PBEsol+DMFT predicts that AgNiS2 (space group P63/mmc) has an electronic heat capacity coefficient γ of 8.360 mJ/(mol K²).
r2SCAN predicts that Mg₂ScCr₃S₈ (space group R3̄m) has a vibrational entropy (50 K) of 17 J/(mol K), a vibrational entropy (100 K) of 78 J/(mol K), a vibrational entropy (200 K) of 223 J/(mol K), a vibrational entropy (298 K) of 337 J/(mol K), a vibrational entropy (600 K) of 564 J/(mol K) and a vibrational entropy (1000 K) of 739 J/(mol K).
r2SCAN predicts that Cd₂GeP₄ (space group Pnma) has an isochoric heat capacity (50 K) of 46.9 J/(mol K), an isochoric heat capacity (100 K) of 90.3 J/(mol K), an isochoric heat capacity (200 K) of 137.9 J/(mol K), an isochoric heat capacity (298 K) of 155.4 J/(mol K), an isochoric heat capacity (600 K) of 169.4 J/(mol K) and an isochoric heat capacity (1000 K) of 172.9 J/(mol K).
r2SCAN predicts that Y2RhGe (space group P21/m) has an energy above hull of 49 meV/atom, a cohesive energy of 5.31 eV/atom, a states at Fermi level of 0.63 per eV per atom, an unenhanced Sommerfeld coefficient of 5.92 mJ/(mol K²) and a density of 6.57 g/cm³.
r²SCAN+rVV10 predicts that Ag₂CdSiSe₃S (space group Cm) has an isochoric heat capacity (50 K) of 80.8 J/(mol K), an isochoric heat capacity (100 K) of 131.2 J/(mol K), an isochoric heat capacity (200 K) of 172.0 J/(mol K), an isochoric heat capacity (298 K) of 184.8 J/(mol K), an isochoric heat capacity (600 K) of 196.0 J/(mol K) and an isochoric heat capacity (1000 K) of 198.4 J/(mol K).
PBEsol+DMFT gives Zr₆VCrMn₈ (space group I4/mmm) an electronic heat capacity coefficient γ of 51.15 mJ/(mol K²).
PBEsol+DMFT predicts that ZrFe₄Au (space group F4̄3m) (-1.5% biaxial strain in (001), no Poisson relaxation) has an electronic heat capacity coefficient γ of 176.94 mJ/(mol K²).
r2SCAN gives La3Zn (space group Immm) an energy above hull of 24 meV/atom, a cohesive energy of 3.47 eV/atom, a states at Fermi level of 1.05 per eV per atom, an unenhanced Sommerfeld coefficient of 9.92 mJ/(mol K²) and a density of 6.23 g/cm³.
PBEsol+DMFT predicts that AuPdSn (space group F4̄3m) has an electronic heat capacity coefficient γ of 3.165 mJ/(mol K²).
r2SCAN gives Pd₂₀Sb₇ (space group R3̄) an energy above hull of 0.0 meV/atom, a cohesive energy of 4.14 eV/atom, a states at Fermi level of 0.34 per eV per atom, an unenhanced Sommerfeld coefficient of 21.9 mJ/(mol K²), a density of 11.05 g/cm³ and a formation energy with spin-orbit coupling of -0.430 eV/atom. Measurements on it find a density of 11.3 g/cm³ (rhombohedral, X-ray diffraction).
r2SCAN gives V3Cr2Ru (space group P4/mmm) an energy above hull of 41 meV/atom, a cohesive energy of 4.73 eV/atom, a states at Fermi level of 0.44 per eV per atom, an unenhanced Sommerfeld coefficient of 6.24 mJ/(mol K²) and a density of 7.71 g/cm³.
PBEsol+DMFT predicts that NbAu₄ (space group I4/m) has an electronic heat capacity coefficient γ of 15.260 mJ/(mol K²).
r²SCAN, harmonic gives Ni₄Cu₃Si (space group I4/mmm) a ratio of the lowest phonon gap's upper edge to its lower (1 if there is no gap) by r2SCAN of 1, a zero-point energy by r2SCAN of 38.7 meV per atom and a vibrational entropy at 298 K by r2SCAN of 222.4 J/(mol K).
r²SCAN+rVV10 predicts that GaSnON (space group Pca2₁) has an isochoric heat capacity (50 K) of 16.0 J/(mol K), an isochoric heat capacity (100 K) of 36.4 J/(mol K), an isochoric heat capacity (200 K) of 62.4 J/(mol K), an isochoric heat capacity (298 K) of 77.2 J/(mol K), an isochoric heat capacity (600 K) of 92.8 J/(mol K) and an isochoric heat capacity (1000 K) of 97.2 J/(mol K).
PBEsol+DMFT gives CoSn4 (space group Ccce) an electronic heat capacity coefficient γ of 7.770 mJ/(mol K²).
r2SCAN predicts that Y₂Au₂GeSi (space group P6̄m2) has an energy above hull of 18 meV/atom, a cohesive energy of 4.84 eV/atom, a states at Fermi level of 0.38 per eV per atom, an unenhanced Sommerfeld coefficient of 5.34 mJ/(mol K²), a density of 8.86 g/cm³ and a formation energy with spin-orbit coupling of -0.929 eV/atom.
r2SCAN predicts that Ta₆Zn₇ (space group R3̄m) has a vibrational entropy (50 K) of 35 J/(mol K), a vibrational entropy (100 K) of 140 J/(mol K), a vibrational entropy (200 K) of 318 J/(mol K), a vibrational entropy (298 K) of 437 J/(mol K), a vibrational entropy (600 K) of 658 J/(mol K) and a vibrational entropy (1000 K) of 822 J/(mol K).
r2SCAN gives BaPd₅Si₃ (space group Cmcm) an energy above hull of 0.0 meV/atom, a cohesive energy of 4.80 eV/atom, a states at Fermi level of 0.36 per eV per atom, an unenhanced Sommerfeld coefficient of 7.56 mJ/(mol K²) and a density of 7.80 g/cm³.
r2SCAN gives CrCoIr₂ (space group Pmm2) an energy above hull of 113 meV/atom, a cohesive energy of 5.69 eV/atom, a states at Fermi level of 0.73 per eV per atom, an unenhanced Sommerfeld coefficient of 6.92 mJ/(mol K²), a density of 15.82 g/cm³ and a formation energy with spin-orbit coupling of -0.078 eV/atom.
r2SCAN gives Sc₃Pd₂Zn (space group P4/mmm) an energy above hull of 0.0 meV/atom, a cohesive energy of 4.37 eV/atom, a states at Fermi level of 0.58 per eV per atom, an unenhanced Sommerfeld coefficient of 8.16 mJ/(mol K²) and a density of 6.34 g/cm³.
r2SCAN gives NiIn with Au on 4 of 12 Ni sites and Zn on 5 of 12 In sites a volume change on forming from the elements of 0.600 %, a heat of formation of -0.202 eV/atom and an energy above competing phases of 0.044 eV/atom.
r2SCAN gives MnP-type NiSi (space group Pnma) a volume at 300 K of 12.03 Å³/atom, a density at 300 K of 5.99 g/cm³, a static bulk modulus of 178 GPa, a bulk modulus at 0 K of 174 GPa, a bulk modulus at 300 K of 172 GPa and a heat capacity at constant pressure at 300 K of 44.4 J/(mol K). Experimentally, it has a volume of 12.10 Å³/atom (diffraction), a density of 5.92 g/cm³, a bulk modulus of 165 GPa (powder, 300 K, synchrotron X-ray diffraction in a diamond anvil cell) and a heat capacity of 45.63 J/(mol K) (293 K).
r2SCAN predicts that Sc₄Pt₂AgZn (space group R3̄m) has an energy above hull of 12 meV/atom, a cohesive energy of 4.83 eV/atom, a states at Fermi level of 0.56 per eV per atom, an unenhanced Sommerfeld coefficient of 10.64 mJ/(mol K²), a density of 8.44 g/cm³ and a formation energy with spin-orbit coupling of -0.849 eV/atom.
PBEsol+DMFT predicts that ThCr2Si2-type BaPd2As2 (space group I4/mmm) (at 1.5 GPa) has an electronic heat capacity coefficient γ of 4.830 mJ/(mol K²). Measurements on BaPd2As2 (I4/mmm) find a Sommerfeld coefficient of 6.1 mJ/(mol K²) (by heat capacity, on single crystals).